Calculated properties

Task: estimate the DFT-LDA result for Ba2SrPbSe4 (P2/m) (+2.25% biaxial strain in the (001) plane).
Answer: atomic volume 32.0 A^3/atom

As measured, NaNbO3 (Pbcm) has a volume of 11.88 Å³/atom (diffraction).
Q: What does PBE0 give for P-phase NaNbO3?
A: The atomic volume is 11.8 A^3/atom.

Q: What does r2SCAN meta-GGA give for Au2Ga4Zr3 (C2/m, no. 12)?
A: The atomic volume is 18.1 A^3/atom.

Q: What does r2SCAN meta-GGA give for CuPd3Si4Sr2 (P-4m2, no. 115)?
A: The atomic volume is 18.3 A^3/atom.

Q: What does r2SCAN meta-GGA give for Cu9Ni (Cm, no. 8) (-1% uniaxial strain parallel to [001])?
A: The atomic volume is 11.3 A^3/atom.

Measurements on BaSe2 (C2/c) find a volume of 33.10 Å³/atom (diffraction).
Q: What does AM05 give for BaSe2 (I4/mmm, no. 139) (remark: doubtful: it relaxed to a cell whose proportions differ from the given one's by over 8%)?
A: The atomic volume is 37.1 A^3/atom.

Q: What does r2SCAN meta-GGA give for Bi3Ti13 (Amm2, no. 38)?
A: The atomic volume is 18.9 A^3/atom.

Task: estimate the r2SCAN meta-GGA result for Ag6CaO8 (Fm-3m, no. 225).
Answer: atomic volume 16.2 A^3/atom

Q: What does r2SCAN meta-GGA give for MnPdPtSc (Pmmm, no. 47)?
A: The atomic volume is 16.1 A^3/atom.

Task: estimate the r2SCAN meta-GGA result for Al2GaN3 (Cmc21, no. 36).
Answer: atomic volume 10.7 A^3/atom

Q: What does r²SCAN+U give for Cs2NpO10S2 (P21/c, no. 14)?
A: The atomic volume is 18.2 A^3/atom.

Q: What does TM give for ZrIr2In (Fm-3m)?
A: The atomic volume is 17.1 A^3/atom.